DFT results

PBE predicts that MnCo3NiAl3 [R-3m] has a maximum local magnetic moment of 2.84 μB, a μ_0M_s of 0.61 T, a modulus of the electron spin polarization P(EF) of 74 % and an energy advantage of parallel spin alignment over the best alternative arrangement of 38 meV per magnetic atom. r2SCAN+rVV10 predicts that NH4FeSe2 [C2/m] has a maximum local magnetic moment of 3.31 μB, a μ_0M_s of 0.00 T and an energy advantage of parallel spin alignment over the best alternative arrangement of -503 meV per magnetic atom. r2SCAN gives ZnCo4Fe3O8 [R-3m] a maximum local magnetic moment of 3.58 μB, a μ_0M_s of 0.30 T and a modulus of the electron spin polarization P(EF) of 35 %. r2SCAN gives RbVTeO6 [P1] (remark: the magnetic order is undecided) a maximum local magnetic moment of 0.21 μB, a μ_0M_s of 0.00 T and a modulus of the electron spin polarization P(EF) of 79 %. r2SCAN+U predicts that Ac2NiTcO6 [P2_1/c] has a maximum local magnetic moment of 1.64 μB, a μ_0M_s of 0.00 T and an energy advantage of parallel spin alignment over the best alternative arrangement of -119 meV per magnetic atom. r2SCAN gives CsPt2O6 [Fd-3m] (remark: the magnetic order is undecided) a maximum local magnetic moment of 0.41 μB, a μ_0M_s of 0.27 T, a modulus of the electron spin polarization P(EF) of 75 % and an energy advantage of parallel spin alignment over the best alternative arrangement of 4 meV per magnetic atom. r2SCAN gives Rb2FeO4 [Pnma] a maximum local magnetic moment of 1.28 μB, a μ_0M_s of 0.00 T and an energy advantage of parallel spin alignment over the best alternative arrangement of -1 meV per magnetic atom. r2SCAN gives Dy3In14Mo4S32 [R3m] (remark: 4f moments left out; the magnetic order is undecided) a maximum local magnetic moment of 0.20 μB and a μ_0M_s of 0.01 T. r2SCAN predicts that Gd3Pd4Au2In3 [I4/mmm] has a maximum local magnetic moment of 7.07 μB, a μ_0M_s of 0.00 T and a modulus of the electron spin polarization P(EF) of 0.0 %. r2SCAN gives GdFe3B2 [P6/mmm] a maximum local magnetic moment of 7.31 μB, a μ_0M_s of 0.35 T, a modulus of the electron spin polarization P(EF) of 55 % and an energy advantage of parallel spin alignment over the best alternative arrangement of -104 meV per magnetic atom. r2SCAN+U gives MnScF6 [C2/m] (remark: the magnetic order is undecided) a maximum local magnetic moment of 3.31 μB, a μ_0M_s of 0.31 T and an energy advantage of parallel spin alignment over the best alternative arrangement of 0.0 meV per magnetic atom. r2SCAN+rVV10 gives BaAs [Fm-3m] (remark: the magnetic order is undecided) a maximum local magnetic moment of 0.61 μB, a μ_0M_s of 0.14 T, a modulus of the electron spin polarization P(EF) of 70 % and an energy advantage of parallel spin alignment over the best alternative arrangement of 3 meV per magnetic atom. r2SCAN+U predicts that K6Ni5Mn6O23 [P-1] (remark: the magnetic order is undecided) has a maximum local magnetic moment of 2.63 μB. r2SCAN predicts that YFe4Co [P-6m2] has a maximum local magnetic moment of 2.79 μB, a μ_0M_s of 1.51 T, a modulus of the electron spin polarization P(EF) of 51 % and an energy advantage of parallel spin alignment over the best alternative arrangement of 117 meV per magnetic atom. r2SCAN gives ScMnSi [P-62m] a maximum local magnetic moment of 3.39 μB, a μ_0M_s of 0.00 T, a modulus of the electron spin polarization P(EF) of 0.0 % and an energy advantage of parallel spin alignment over the best alternative arrangement of -71 meV per magnetic atom. r2SCAN+U predicts that Fe2(SO4)2(OH)·H2O [P1] has a maximum local magnetic moment of 3.93 μB, a μ_0M_s of 0.00 T and an energy advantage of parallel spin alignment over the best alternative arrangement of -27 meV per magnetic atom. r2SCAN+U predicts that CeNb2O6 [Pnma] (remark: the magnetic order is undecided) has a maximum local magnetic moment of 0.96 μB, a μ_0M_s of 0.15 T and a modulus of the electron spin polarization P(EF) of 16 %. r2SCAN+U predicts that K3Ni2O5 [P-1] has a maximum local magnetic moment of 1.22 μB, a μ_0M_s of 0.00 T and an energy advantage of parallel spin alignment over the best alternative arrangement of -16 meV per magnetic atom. r2SCAN+U gives NaBa2MoO6 [R3m] (remark: the magnetic order is undecided) a maximum local magnetic moment of 0.32 μB, a μ_0M_s of 0.08 T, a modulus of the electron spin polarization P(EF) of 100 % and an energy advantage of parallel spin alignment over the best alternative arrangement of 1 meV per magnetic atom. r2SCAN gives CeOs2B2 [I4/mmm] a maximum local magnetic moment of 0.76 μB, a μ_0M_s of 0.00 T, a modulus of the electron spin polarization P(EF) of 0.0 % and an energy advantage of parallel spin alignment over the best alternative arrangement of -6 meV per magnetic atom. PBE predicts that Ni2Hf2Ta3O13 [Pm] has a maximum local magnetic moment of 0.79 μB, a μ_0M_s of 0.00 T, a modulus of the electron spin polarization P(EF) of 0.0 % and an energy advantage of parallel spin alignment over the best alternative arrangement of -49 meV per magnetic atom. HSE06+D3 gives infinite-layer SrCuO2 [P4/mmm] a maximum local magnetic moment of 0.64 μB and a μ_0M_s of 0.00 T. r2SCAN gives FeGa2 [Fmmm] a maximum local magnetic moment of 2.46 μB, a μ_0M_s of 0.00 T, a modulus of the electron spin polarization P(EF) of 0.0 % and an energy advantage of parallel spin alignment over the best alternative arrangement of -55.1 meV per magnetic atom. When Mn3As2 (C2/m) is measured, the ordered moment is 4.48 μB (for Mn, give or take 0.13, the largest of four Mn sites, at 3 K, by neutron diffraction, on a powder) and the net moment is 0.198 μB/atom (in a field of 10 kOe, at a low temperature, by magnetometry, on a powder). r2SCAN gives Mn3As2 [Pn-3m] a maximum local magnetic moment of 4.00 μB, a μ_0M_s of 0.00 T and an energy advantage of parallel spin alignment over the best alternative arrangement of -364 meV per magnetic atom.